According to B3LYP, α-Rh₂O₃ (at the r2SCAN geometry) has a calculated electronic band gap of 2.82 eV. Experimentally, Rh2O3 (R-3c) has a band gap of 1.4 eV (I). According to PBEsol+DMFT, rock-salt NbC (Fm-3m) has a calculated electronic band gap of 0.00 eV. As measured, it has a band gap of 0 eV (a metal, no gap). According to DFT-HSE06, PaSiBr (R3̄m, No. 166) has a calculated electronic band gap of 0.00 eV. According to DFT-r2SCAN, the Ni-Ga compound Ni₂Ga₃ (P3̄m1, No. 164) has a calculated electronic band gap of 0.00 eV. At the DFT-r2SCAN level, zinc manganese nitride (ZnMn₃N₂) (P6₃/mmc, No. 194) shows a calculated electronic band gap of 0.00 eV. At the DFT-HSE06 level, calcium titanium oxide (CaTiO₃) (R3c, No. 161) shows a calculated electronic band gap of 4.46 eV. Experimentally, CaTiO3 (orthorhombic perovskite, Pnma) has a band gap of 3.5 eV. According to DFT-HSE06, β-OsP4 (P-1) has a calculated electronic band gap of 2.04 eV. As measured, it has a band gap of 0.6 eV (h, triclinic, powder, 450 to 500 K, thermal gap, twice the resistivity activation energy, resistivity vs temperature). According to DFT-HSE06, rubidium antimonide (RbSb₂) (C2/m, No. 12) has a calculated electronic band gap of 0.88 eV. At the DFT-HSE06 level, La6FeCoC8 (P-1) shows a calculated electronic band gap of 0.00 eV. According to DFT-r2SCAN, TlAl₃(BO₃)₄ (R32, No. 155) has a calculated electronic band gap of 2.07 eV. At the DFT-HSE06 level, rubidium silver magnesium chloride (Rb₂Ag₂MgCl₆) (R3̄m, No. 166) shows a calculated electronic band gap of 4.08 eV. At the HSEsol level, stannite Cu₂HgGeTe₄ (I4̄2m, No. 121) shows a calculated electronic band gap of 0.40 eV. According to DFT-HSE06, lithium manganese gallium fluoride (LiMnGaF₆) (P3̄1c, No. 163) has a calculated electronic band gap of 5.61 eV. According to r2SCAN+U+rVV10, Ag2CrCl6 (P-1) has a calculated electronic band gap of 0.00 eV. According to DFT-r2SCAN, the Sc-Ru-Al compound Sc₃Ru₄Al (Pmmm, No. 47) has a calculated electronic band gap of 0.00 eV. At the DFT-HSE06 level, Li3Fe(CO3)(PO4) (P21/m) shows a calculated electronic band gap of 4.22 eV. According to M06-SX, YPt2Zn (I4/mmm) has a calculated electronic band gap of 0.00 eV. At the DFT-HSE06 level, sodium niobium oxide (NaNb₃O₈) (C2/c, No. 15) shows a calculated electronic band gap of 4.37 eV. At the DFT-HSE06 level, cesium tantalum nickel sulfide (CsTaNiS₃) (P2₁/m, No. 11) shows a calculated electronic band gap of 0.00 eV. At the r2SCAN+rVV10 level, ScGaAl2N4 (P-42m) (+0.5% biaxial strain in the (001) plane) shows a calculated electronic band gap of 3.45 eV. According to DD-PBE0, sodium yttrium bismuth oxide (Na₂YBiO₄) (P2/m, No. 10) has a calculated electronic band gap of 3.69 eV. According to DFT-HSE06, Tl₂ZnGeCl₆ (R3̄, No. 148) has a calculated electronic band gap of 2.90 eV. At the SCAN level, AlB2-type NbB₂ shows a calculated electronic band gap of 0.00 eV. When it is measured, the band gap is 0 eV (AlB2 type, a metal, no gap). According to DFT-HSE06, scandium hafnium nitride (ScHf₃N₂) (P3̄m1, No. 164) has a calculated electronic band gap of 0.00 eV. At the DFT-r2SCAN level, ordered Mg₂.₅Zn₀.₅Cu₂ (P4/mmm, No. 123) shows a calculated electronic band gap of 0.00 eV. At the DFT-r2SCAN level, K2CuCr2O8·2H2O (P-1) shows a calculated electronic band gap of 1.53 eV. At the DFT-HSE06 level, Ac(NO₃)(OH)₂ (P2₁, No. 4) shows a calculated electronic band gap of 5.15 eV. According to DFT (LDA), a two-dimensional (2D) nanosheet of tin sulfide (SnS₂) (biaxial strain ε∥ = -1.2%) has a calculated electronic band gap of 1.43 eV. According to DFT-r2SCAN, the Ni-Cu compound Ni₅Cu₄ (I4/mmm, No. 139) has a calculated electronic band gap of 0.00 eV. According to r2SCAN+rVV10, Ti5Bi (P-62m) has a calculated electronic band gap of 0.00 eV. According to DFT-r2SCAN, calcium cadmium fluoride (CaCd₃F₈) (Pm3̄m, No. 221) has a calculated electronic band gap of 4.36 eV. According to r2SCAN+D3(BJ)-ATM, Nb₂SbAu₉ (P3̄m1, No. 164) has a calculated electronic band gap of 0.00 eV.